DFT results

GW (G0W0@PBEsol) run on cubic magnesium oxide (space group Fm-3m, no. 225), under 1.5 GPa pressure finished: calculated direct gap Eg,dir = 7.297 eV [experiment: MgO (magnesia, Fm-3m) at ambient pressure: band gap 7.8 eV]
vdW-DF-cx run on trigonal InGa2As3 (space group P3m1, no. 156), (11-20) facet, thickness t = 6.3 Å finished: calculated direct gap Eg,dir = 0.795 eV
GLLB-SC run on tetragonal ordered Cd0.5Zn0.5Se (space group P-4m2, no. 115), -3% uniaxial deformation along [001] finished: calculated direct gap Eg,dir = 1.809 eV [experiment: unstrained Cd0.5Zn0.5Se (alloy, F-43m): band gap 2.1 eV (experimental value quoted from Adachi's 2009 compilation)]
r2SCAN0 run on trigonal ordered In0.5Al0.5Sb (space group P3m1, no. 156) finished: calculated direct gap Eg,dir = 2.097 eV
DFT-LDA run on Cs2AgSbCl6 double perovskite (space group Fm-3m), at 2 GPa finished: calculated direct gap Eg,dir = 2.205 eV
HSE06 hybrid DFT run on tetragonal Al2BAs3 (space group I-4m2, no. 119), biaxially strained by -1.5% in the (110) plane finished: calculated direct gap Eg,dir = 1.493 eV
GW (G0W0@PBEsol) run on trigonal In2AlN3 (space group P-3m1, no. 164) finished: calculated direct gap Eg,dir = 1.918 eV
rSCAN run on zinc blende aluminum phosphide, under 2 GPa pressure finished: calculated direct gap Eg,dir = 4.091 eV [experiment: AlP (F-43m) at ambient pressure: smallest direct gap 3.6 eV (298 K, at zone centre)]
DFT (PBE) run on cubic zinc selenide, (001) plane strained biaxially by +2%, remaining dimensions unchanged finished: calculated direct gap Eg,dir = 0.939 eV [experiment: unstrained ZnSe (zincblende, F-43m): band gap 2.82 eV (0 K)]
HSE06@PBE run on AlB2N3 (space group I-4m2), -0.5% biaxial strain in the (100) plane finished: calculated direct gap Eg,dir = 4.953 eV
HSE06 hybrid DFT run on 4H-silicon carbide, under 5 GPa pressure finished: calculated direct gap Eg,dir = 4.436 eV [experiment: SiC (cubic, F-43m) at ambient pressure: smallest direct gap 6.0 eV (300 K)]
HSE06@PBE run on antifluorite Li2Te (space group Fm-3m), at 3 GPa finished: calculated direct gap Eg,dir = 4.436 eV